{"formula": "w-boron nitride", "xc": "r²SCAN", "calculated smallest direct gap [eV]": 8.996, "measured": "BN (hexagonal layered, P63/mmc): smallest direct gap = 6.36 eV (film, 300 K, photocurrent excitation spectroscopy)"}